A sheet of GeTe [R-3m] (2 layers thick) was studied in r2SCAN+rVV10, where its surface ionization energy equals 4.21 eV.

Within r2SCAN+rVV10, KNaPbS2 [C2/m] is found to have an energy above hull of 110 meV/atom, a cohesive energy of 3.23 eV/atom, a density of 3.69 g/cm³ and a formation energy with spin-orbit coupling of -0.928 eV/atom.

CoPtGe [P2_1/m] was studied in r²SCAN, where its field gradient Vzz (Co) equals 3.74 ×10²¹ V/m², its quadrupole coupling size (Co) equals 38.0 MHz, its highest NQR line (Co) equals 8.06 MHz, its field gradient Vzz (Ge) equals -3.07 ×10²¹ V/m² and its field gradient's asymmetry (Ge) equals 0.44.

the LaIn0.25Al0.75O3/Sr0.5Ba0.5TiO3 heterojunction grown on Sr0.5Ba0.5TiO3(001) was studied in a dielectric-dependent hybrid + spin-orbit coupling (remark: this method failed a lab check: barrier for electrons), where its electron barrier from the first layer into the second equals -2.707 eV.

Within r²SCAN, InSbTe3 [R3m] is found to have an electronic permittivity of 16.38.

Within r2SCAN+rVV10, Rb2CrVS4 [C2/c] is found to have an energy above hull of 104 meV/atom, a cohesive energy of 4.04 eV/atom and a density of 3.10 g/cm³.

Li2TaNbO6 [P4mm] was studied in HSE06, where its electronic permittivity equals 3.91, its refractive index equals 1.98, its birefringence equals 0.070, its reflectance below the gap equals 0.108 and its electronic polarisability equals 14.6 Å³ per formula unit.

Hf2NbC3 [P-3m1] was studied in r²SCAN, where its mean on site force constant (Hf) equals 290 N/m, its mean on site force constant (Nb) equals 224 N/m and its mean on site force constant (C) equals 231 N/m.

In the lab, FeGeO3 (C2/c) shows a volume of 11.36 Å³/atom (diffraction). Within r2SCAN+U, FeGeO3 [C2/c] is found to have a volume of 12.4 Å³ per atom.

Within r²SCAN, BaPtAl4 [Pmma] is found to have a field gradient Vzz (Ba) of -6.52 ×10²¹ V/m², a field gradient's asymmetry (Ba) of 0.87, a quadrupole coupling size (Ba) of 37.2 MHz and a highest NQR line (Ba) of 20.8 MHz.

Within r²SCAN, BaPd2Ge2 [I4/mmm] is found to have a nearest neighbours (Pd–Ge) of 2.51 Å and a nearest neighbours (Ba–Ge) of 3.56 Å.

ZnScRhO4 [Imma] was studied in r²SCAN, where its shear modulus equals 60.2 GPa, its Young's modulus equals 163 GPa, its Poisson ratio equals 0.35, its density equals 5.81 g/cm³, its hydrostatic bulk modulus equals 178 GPa and its universal anisotropy index equals 0.27.

Within MACE-MPA-0 (machine-learned potential), MgPt2Ni [Cmmm] is found to have a bulk modulus of 160 GPa.

Within HSE06, NaScP2S6 [Fdd2] is found to have a calculated least direct gap of 3.81 eV and a calculated band gap with spin-orbit coupling of 3.76 eV.

Within HSE06, RuCo3 [R-3m] is found to have a magnetic moment of 1.76 μB per atom.

Within r2SCAN+rVV10, (NH4)2HgCl4·H2O [Pbam] is found to have a field gradient Vzz (O) of -13.0 ×10²¹ V/m², a field gradient's asymmetry (O) of 0.88, a quadrupole coupling size (O) of 8.07 MHz and a highest NQR line (O) of 2.18 MHz.

Within LDA, Nb4MoSi3C8 [P3m1] ((0001)-plane biaxial strain: +1.6%) (remark: doubtful: the average over energy may be far from the value at the Fermi level itself, and can even change the other way) is found to have a density of states within about 0.4 eV of the Fermi level of 0.475 states/eV per atom.

cubic AlAs(110) covered by bcc Ra(100) was studied in r2SCAN+rVV10, where its shortest distance across equals 3.09 Å and its interface dipole equals -2.15 eV.

Within r²SCAN, Ca2MnPt7P3 [I-4m2] is found to have a field gradient Vzz (Ca) of 0.39 ×10²¹ V/m², a field gradient's asymmetry (Ca) of 0.67, a quadrupole coupling size (Ca) of 0.383 MHz, a highest NQR line (Ca) of 0.078 MHz, a field gradient Vzz (Mn) of 0.25 ×10²¹ V/m² and a field gradient's asymmetry (Mn) of 0.00.

Within r2SCAN+rVV10, a sheet of PtSn2V2Se10 [Cm] (2 layers) (remark: not the ground state) is found to have a mean distance to the nearest neighbour of 2.542 Å, a height between the outermost atoms of 9.166 Å and a mean spacing of the layers of 5.990 Å.

Within HSE06 + spin-orbit coupling, electrons in SrIr2P2 [P3221] is found to have a Seebeck coefficient at 300 K (doping 1e+18 per cm³) of -587 μV/K, a Seebeck coefficient at 300 K (doping 1e+19 per cm³) of -390 μV/K, a Seebeck coefficient at 300 K (doping 1e+20 per cm³) of -201 μV/K and a Seebeck coefficient at 300 K (doping 1e+21 per cm³) of -73 μV/K.

Ag2F3 [R-3c] was studied in r²SCAN, where its states at the Fermi level equals 0.61 per eV per atom.

Within r²SCAN, MgPd2Zn [P4/mmm] is found to have an interband ε2 (0.5 eV) of 24, an interband ε2 (0.75 eV) of 21, an interband ε2 (1 eV) of 19, an interband ε2 (1.25 eV) of 14, an interband ε2 (1.5 eV) of 12 and an interband ε2 (2 eV) of 10.

Li on Cd's site in MgCd4Se5 [I-4] (in the growth that favours it most) was studied in r2SCAN+rVV10 with HSE06 band edges, where its formation energy with Fermi level in mid gap equals 0.42 eV.

Within r²SCAN, Y6Ni2Ga [Immm] is found to have a width of hyperbolic range of 0.00 eV and a mean interband ε2 from 800 to 2500 nm of 37.

Within SevenNet-l3i5 (machine-learned potential), LaLuAg2Cu2Zn6 [Imm2] ((010)-plane biaxial strain: +0.8%) is found to have a lowest optical phonon at the zone centre (negative if imaginary) of 37.96 cm⁻¹.

Y2Zr2GaSb [I4mm] was studied in r²SCAN, where its unscreened plasma energy of free electrons equals 2.86 eV, its least unscreened plasma energy over polarisations equals 2.36 eV, its lowest plasmon equals 14.94 eV, its sunlight absorbed by an opaque piece equals 49 %, its daylight through a 10 nm film equals 34 % and its width of hyperbolic range equals 0.00 eV.

Li2MnUSe4 [P2/m] was studied in r²SCAN, where its magnetisation equals 0.46 T.

Within r2SCAN + spin-orbit coupling, electrons in anti-Ruddlesden–Popper Ba4As2O [I4/mmm] (remark: The undoped crystal's own electrons and holes change the coefficient by 10 μV/K or more up to 10¹⁸ per cm³ at 900 K, and the second set's often at heavier doping and lower temperature too. Those values hang on the gap, and on giving electrons and holes the same relaxation time. r2SCAN usually makes a gap too narrow. HSE06 gives these bands a gap of 1.13 eV) is found to have a Seebeck coefficient at 900 K (doping 1e+18 per cm³) of -478 μV/K, a Seebeck coefficient at 900 K (doping 1e+19 per cm³) of -309 μV/K and a Seebeck coefficient at 900 K (doping 1e+20 per cm³) of -140 μV/K.

Within r2SCAN+rVV10, Ag4MnTe4 [I-42m] is found to have a mean phonon frequency (Ag) of 88 cm-1, a mean phonon frequency (Mn) of 132 cm-1 and a mean phonon frequency (Te) of 101 cm-1.

Within r2SCAN on a learned potential's paths, F migration by the vacancy mechanism in rhombohedral YOF [R-3m] (charge: -1, path: the easiest) is found to have a migration barrier of 0.13 eV.

Within MACE-MPA-0 (machine-learned potential), In4HfO8 [C2/m] is found to have a formation energy of -2.12 eV per atom.